First-principles data

[r2SCAN+rVV10] Tl4SiS4 (Cc): rms atomic displacement of thallium per Cartesian direction at 0 K = 0.048 Å, rms atomic displacement of silicon per Cartesian direction at 0 K = 0.052 Å, rms atomic displacement of sulfur per Cartesian direction at 0 K = 0.062 Å
[BEEF-vdW] antifluorite Li2O: rigidity modulus μ of the isotropic aggregate = 70.3 GPa, isotropic modulus of elasticity E = 164 GPa, isotropic Poisson ratio ν = 0.168, c11 = 204 GPa, c12 = 21.6 GPa, c13 = 21.6 GPa; vs experiment: Young's modulus = 140 GPa (ceramic), C11 = 216 GPa, C12 = 21.5 GPa (300 K, inelastic neutron scattering)
[PET-OMAD-S (machine-learned potential)] In4NPAs2 (P3m1): c44 = 23.58 GPa, Poisson's ratio (Voigt–Reuss–Hill average) = 0.316, Vickers hardness H_V from an empirical formula = 4.103 GPa, aggregate compressional wave velocity V_P = 4.241 km s⁻¹, v_t (polycrystal) = 2.198 km s⁻¹, Θ_D (elastic) = 253.4 K
[DFT-r2SCAN] Sc2O3 (R-3c): bulk modulus B = 189 GPa; vs experiment: Sc2O3 (Ia-3): bulk modulus = 198 GPa (single crystal, equation of state)
[vdW-DF-cx] Hf2Ti2MoIr3 (I-4m2) (remark: doubtful: it includes the strain energy of another functional's geometry): formation enthalpy = -0.79 eV/atom
[r2SCAN+U+rVV10] TlCoCl4 (P-1): V/N = 27.8 Å³/atom
[DFT-r2SCAN] Tm2HfN3 (Immm): polarization contrast in reflectance at 555 nm = 9 points
[r2SCAN+U+rVV10] Co3(PO4)2·8H2O (C2/m): bulk modulus B = 54 GPa
[r2SCAN with independent particles and HSE06's gap] Cd3Ga2Si2As2P2S4 (P2), gap: HSE06, wavelength: 532, thickness: 500: difference in optical absorption threshold between polarizations = 0.27 eV, absorption coefficient at 532 nm = 0.41 per μm, photovoltaic efficiency limit for an absorber thickness of 500 nm = 13.0 %, ε_∞ (IPA) = 7.26
[r2SCAN+rVV10] YInBr6 (C2): exfoliation energy per unit area = 10.9 meV Å⁻², E_exfoliation = 56 meV/atom, ionization potential of the 2D sheet = 7.77 eV, 1L electron affinity = 4.33 eV, layer thickness d (between outermost atomic centres) = 3.15 Å
[DFT-r2SCAN] Y2ScHfN4 (P2/m): visible light transmittance of a 10 nm film = 94 %, energy width ΔE of the hyperbolic window = 0.00 eV, average interband contribution to Im(ε) in the 800–2500 nm range = 0.95
[HSE06+SOC] red lead (Pb3O4), electrons: thermopower at 300 K for a doping level of 1e+18 cm⁻³ = -364 μV/K, thermopower at 300 K for a doping level of 1e+19 cm⁻³ = -178 μV/K, thermopower at 300 K for a doping level of 1e+20 cm⁻³ = -54 μV/K
[DFT-HSE06] Ge0.25Sn0.75Se (Pnma), random alloy: energy gap to the conduction band edge at the Γ point = 1.28 eV, energy of the lowest conduction band near the k-point (0, 0.43, 0.1) above the valence-band top = 1.35 eV, energy of the lowest conduction band near the k-point (0, 0.31, 0.23) above the valence-band top = 1.38 eV, energy of the lowest conduction band near the k-point (0, 0, 0.16) above the valence-band top = 1.41 eV
[DFT-r2SCAN] half-Heusler ScNiSb (F-43m): ρ_calc = 6.67 g/cc, decomposition energy ΔE_d (compound minus competing phases) = -239 meV/atom, cohesion energy = 4.73 eV/atom
[DFT-r2SCAN] ZrFe4Rh (F-43m): electronic density of states at the Fermi level N(E_F) = 0.74 per eV per atom
[diffusion Monte Carlo on cohesion (with LDA's fixed nodes, against r2SCAN+rVV10)] Sc2CHF (P3m1): DMC correction to the cohesive energy = -0.32 eV/atom
[DFT-r2SCAN] ZrB3 (P-6m2): net spin moment = 0.00 μB/atom
[DFT-r2SCAN] ZrPdCuAl (P-6m2): occupation n_3p per Al atom = 2.5, barycentre of the filled part of the Al 3p band referenced to the Fermi energy = -2.85 eV
[r2SCAN+rVV10] cinnabar HgTe: CBM effective mass = 0.32 m_0; vs experiment: HgTe (F-43m): electron mass = 0.029 m_e (2e+15 carriers per cm³, bulk)
[DFT-r2SCAN] Ca2Ru3Ir2B4 (Fmmm): worst-axis ρ_0λ = 18.2 ×10⁻¹⁶ Ω m²
[DFT-r2SCAN] RbF3 (P212121): occupation n_4p per Rb atom = 6.0, Rb 4p-band center vs. VBM (occupied states) = -6.41 eV, occupation n_2p per F atom = 5.3, F 2p-band center vs. VBM (occupied states) = -1.45 eV
[DFT-r2SCAN] Mn7InN2 (P4/mmm): net spin moment = 0.26 μB/atom
[DFT-PBEsol] TaRhCuPt3 (R3m): V/N = 15.0 Å³/atom
[r2SCAN+rVV10] Rb5NbS4Cl2 (Amm2): Cl 3p-band center vs. VBM (occupied states) = -1.98 eV
[r2SCAN+rVV10] Ca6Te5Se(131) (C2/m), top layer Ca6Te5Se, then Ca6Te5Se: surface formation energy = 0.47 J m-2
[DFT-r2SCAN] Y3Zn4Ga4 (Immm): plasma energy = 3.18 eV, √⟨v_F²⟩ = 5.81 ×10⁵ m/s, ρ_0 × λ = 31.0 ×10⁻¹⁶ Ω m², minimum plasma energy ħω_p = 2.74 eV, maximum plasma frequency = 3.85 eV, resistivity scaling figure of merit ρλ for the best axis = 22.4 ×10⁻¹⁶ Ω m²
[DFT-r2SCAN] ScCo2B2 (I4/mmm): ε″ (interband, 3 eV) = 9.4, ε″ (interband, 5 eV) = 7.4
[DFT-r2SCAN] Ni3Sb2S2 (I213): N(E_F) including spin-orbit coupling = 0.27 per eV per atom
[DFT-r2SCAN] CrFeB8 (P21/c): net spin moment = 0.00 μB/atom
[DFT-HSE06] Sb2O(SO4)2 (P41212): static k value = 19.0
[DFT-r2SCAN] Rb2KAsO4 (I-42m): size of the K NMR quadrupolar coupling C_Q = 7.11 MHz, highest ν_NQR(K) = 3.55 MHz, zz component of the As electric-field-gradient tensor in its principal axis system = -0.21 ×10²¹ V/m², arsenic electric field gradient (EFG) asymmetry parameter = 0.00, size of the As NMR quadrupolar coupling C_Q = 1.58 MHz, highest ν_NQR(As) = 0.792 MHz
[DFT-r2SCAN] PrNi5Sn (P63/mmc): formation enthalpy = -0.28 eV/atom